First-principles data

Task: estimate the PBE+D3(BJ) result for an atomically thin sheet of ScSbSe2Te (R3m) (3 layers).
Answer: cleavage energy 0.52 J m-2

Task: estimate the r²SCAN+rVV10 result for Tl3Hg2ScO3 (P21/m).
Answer: shear modulus μ 13 GPa and tensile modulus 33 GPa

Q: What does DFT-HSE06 give for CsInO2 (I-42d)?
A: The theoretical energy gap is 3.41 eV.

Task: estimate the DFT-r2SCAN result for NaBa3CoVO8 (P3m1).
Answer: theoretical minimum direct energy gap 1.33 eV

Task: estimate the DFT-r2SCAN result for Rh2FeIn (Fm-3m).
Answer: cell volume per atom 14.9 A^3/atom

Task: estimate the DFT-r2SCAN result for MgBeSi (P63/mmc).
Answer: net spin moment 0.00 Bohr magnetons per atom

Q: What does DFT-r2SCAN give for ThPtAsN (P4/nmm)?
A: The B0 is 106 GPa, the shear modulus μ is 29 GPa and the tensile modulus is 79 GPa.

Task: estimate the DFT-r2SCAN result for CaAl2Se4 (P4/nbm).
Answer: net spin moment 0.00 Bohr magnetons per atom

Q: What does PBEsol+DMFT at 600 K with a fixed double counting give for SrCoPH (P4/nmm)?
A: The magnetic-ion contribution to the states at the poorer edge of the DMFT gap (0 if there is no gap or a wide band sets it) is 0.0 %.

Q: What does DFT-PBE give for Pd3P (Pnma)?
A: The net spin moment is 0.00 Bohr magnetons per atom.

As measured, HfN (rock salt, Fm-3m) at ambient pressure has a bulk modulus of 306 GPa (from single-crystal elastic constants).
Task: estimate the PET-OMAD-S (machine-learned potential) result for rock-salt hafnium mononitride (at 6 GPa).
Answer: bulk modulus 264 GPa

Q: What does SevenNet-l3i5 (machine-learned potential) give for a neutral native O interstitial (O_i) in anatase (titania) (30-atom cell, O-rich)?
A: The energy of formation is 1.67 eV.

Task: estimate the r²SCAN+rVV10 result for BaAl2Te4 (P4/nbm).
Answer: ρ 4.75 g/cm3, energy above the convex hull of competing phases -69 meV per atom and cohesive energy per atom 3.88 eV/atom

Task: estimate the DFT-r2SCAN result for LaCo2B3 (I4/mmm).
Answer: ρ 6.48 g/cm3, energy above the convex hull of competing phases 284 meV per atom, cohesive energy per atom 5.50 eV/atom and density of states at the Fermi level 0.26 per eV per atom

Q: What does MACE-MPA-0 (machine-learned potential) give for ScAuAl (F-43m)?
A: The minimum optical phonon frequency ω_min at the Γ point (imaginary modes negative) is 158.9 cm^-1.

Q: What does PBE+U give for ordered TiAl0.5Ga0.5O3 (R3)?
A: The net spin moment is 0.20 Bohr magnetons per atom.

Task: estimate the HSE06+D3 result for Ga(NH3)F3 (Aem2).
Answer: theoretical energy gap 7.66 eV

Task: estimate the r²SCAN+U result for Sr4FeRuO8 (Cmmm).
Answer: ρ 5.48 g/cm3 and energy above the convex hull of competing phases -30 meV per atom

Q: What does VASP (PBEsol with hybrid band edges) give for SnO (dopant: Na, doping density: 10^19.7/cm³, growth: 475 °C at anion share 1)?
A: The log₁₀ of the free-hole density nh in cm⁻³ is 19.61, the base-10 logarithm of the compensating charge per cubic centimeter is 15.52 and the chemical potential excess over saturation is 0.290 eV.

Task: estimate the DFT-r2SCAN result for BaAl3Si (I4mm).
Answer: solar absorptivity of a planar surface 42 %, localized surface plasmon resonance quality factor −ε1/ε2 at 250 nm 1.41, R(250 nm) 69 %, T_vis (daylight, 10 nm thick film) 16 %, reflectance contrast between polarisations at 250 nm 1 points and ratio of the two largest principal plasma energies (smaller/larger) 1

Experiment gives LiO (P63/mmc) an optical gap of 3.0 eV (powder, 295 K, UV/Vis diffuse reflectance).
Q: What does AM05 give for hexagonal lithium peroxide (P63/mmc)?
A: The theoretical lowest direct bandgap is 2.131 eV.

Q: What does DFT-r2SCAN give for NaCl-type potassium hydride (remark: without LO-TO splitting)?
A: The highest-frequency Γ mode without LO–TO splitting is 480 cm^-1.

Q: What does DFT-r2SCAN give for TlAgCuF5 (C2/c)?
A: The max. AM spin splitting is 0.35 eV, the average altermagnetic spin splitting is 0.063 eV and the E(lowest non-altermagnetic order) − E(lowest altermagnetic order) is 10.1 meV per magnetic atom.

Task: estimate the DFT-r2SCAN result for La4O4SeS (P-3m1).
Answer: r2SCAN electronic dielectric constant 5.02